DFT results

As measured, Ni2SiO4 (Pnma) has an ordered moment of 2.08 μB (for Ni, the larger of two sites' moments, at 2 K, by neutron diffraction, on a powder). We ran vdW-DF3-opt2 on dinickel orthosilicate (space group Fd-3m) and found that its spin moment at the Ni site is 1.54 μ_B.